Computed values

With r²SCAN+rVV10, we obtain for ordered Zr0.5Ti0.5Ge in Pmn21 a mean formation energy of a set of vacancies of 1.93 eV.

Calculations on BiAg2Pd in F-43m with DFT (r2SCAN) yield a computed band gap E_g of 0.00 eV.

Calculations on barium zirconium sulfide (BaZrS3) in Cc with r²SCAN+SOC yield a r2SCAN band gap with spin-orbit coupling of 0.51 eV. In the lab, BaZrS3 (Pnma) shows a band gap of 1.78 eV (powder, diffuse reflectance).

With DFT (r2SCAN), we obtain for GdCoC in P42/mmc a modulus of rigidity (G) of 55.1 GPa, a modulus of elasticity of 145 GPa, a lateral contraction ratio ν of 0.31, a ρ_calc of 8.06 g/cc, a modulus of hydrostatic compression of 128 GPa and a universal anisotropic index of 2.0.